Measured properties

Measurements on Pr8B7Cl7 (P-1, 44 atoms per cell, diffraction) yield a unit cell volume of 883.6 Å³.
Measurements on BiOI (tetragonal, P4/nmm, 6 atoms per cell) yield a unit cell volume of 144.9 Å³.
By experiment, one obtains for C7H9BrNS (P-1, Z = 2, 291 K, diffraction) a unit cell volume of 427.4 Å³.
Measurements on SnTe (Fm-3m, 8 atoms per cell) yield a unit cell volume of 251.7 Å³.
Measurements on KCdF3 (Pnma, Z = 4, diffraction) yield a unit cell volume of 322.6 Å³.
Measurements on AgCe3SiS7 (hexagonal, P63, Z = 2) yield a unit cell volume of 529.2 Å³.
By experiment, one obtains for Rb3CeF6 (cubic, Fm-3m, Z = 4) a unit cell volume of 835.9 Å³.
Measurements on Cs3Rh2Cl9 (P63/mmc, 28 atoms per cell, 295 K, synchrotron powder X-ray diffraction) yield a unit cell volume of 791.8 Å³.
Measurements on Ca2Ge7O16 (Pba2, Z = 2, diffraction) yield a unit cell volume of 596.7 Å³.
Measurements on YNi9In2 (YNi9In2 type, P4/mbm, 24 atoms per cell) yield a unit cell volume of 326.3 Å³.
Measurements on Tl2S (carlinite, R3, hexagonal axes, 81 atoms per cell) yield a unit cell volume of 2312 Å³.
By experiment, one obtains for Y2Fe14B (P42/mnm, Z = 4) a unit cell volume of 923.2 Å³.
By experiment, one obtains for FeTiO3 (ilmenite, R-3, hexagonal axes, 30 atoms per cell) a unit cell volume of 314.2 Å³.
Measurements on Rb2PtI6 (Fm-3m, Z = 4, diffraction) yield a unit cell volume of 1411 Å³.
Measurements on Cs5CaNi4F15 (P63/mmc, Z = 2, 300 K, diffraction) yield a unit cell volume of 851.9 Å³.
Measurements on VI3 (R-3, hexagonal axes, Z = 6, X-ray diffraction) yield a unit cell volume of 825.4 Å³.